Formula  Symmetry  System  Functional  Remark  Result  experimental value
BaMg₆Ag₄  P6̄m2, hexagonal  shear strain of +4.5% between the [112̄0] and [0001] directions  mBEEF  -  electronic density of states near the Fermi level (within about 0.4 eV) 0.515 states/eV per atom  -
BeCu₂SiTeSe₃  Pm, monoclinic  -  r²SCAN  -  electronic density of states near the Fermi level (within about 0.4 eV) 0.259 states/eV per atom  -
Mg₂OSe  Pmmn, orthorhombic  vacancy on the oxygen sublattice (V(O)), at the defect's most favorable μ limit  r2SCAN with HSE06 band edges  further charges may be stable  charge-state +2 formation energy (E_F at the VB maximum) -1.98 eV; charge-state +1 formation energy (E_F at the VB maximum) -0.87 eV; charge-state 0 formation energy (E_F at the VB maximum) 0.98 eV  -
orthorhombic AgTaO3  Cmcm  -  r²SCAN  -  volume 12.1 Å³ per atom  AgTaO3 (R3c): volume 12.10 Å³/atom (diffraction)
C₈H₈CuN₄NaO₂Se₄  P2₁/c, monoclinic  -  r2SCAN+rVV10  -  m_e* 14.00 m_e  -
AlSb(110) on top of AlF₃(112̄0)  -  -  r2SCAN+rVV10  -  interface separation energy 0.78 J/m^2; shortest distance across the interface 1.83 Å; interface dipole (ID) -1.27 eV  -
YAg4Au  F-43m  -  r²SCAN  -  colour parameter L* 80; a* coordinate in CIELAB color space -3; colour coordinate b* 5; chroma C* 6  -
Ba₄Ti₃O₁₀  Fmm2, orthorhombic  -  GW (G0W0@r2SCAN)  -  calculated smallest direct band-gap energy E_g,dir 4.45 eV; Z factor at the valence band edge 0.74; quasi-particle pole strength at the conduction band bottom 0.75; calculated band gap with SOC 4.12 eV; calculated smallest same-k valence-to-conduction gap with SOC 4.40 eV  -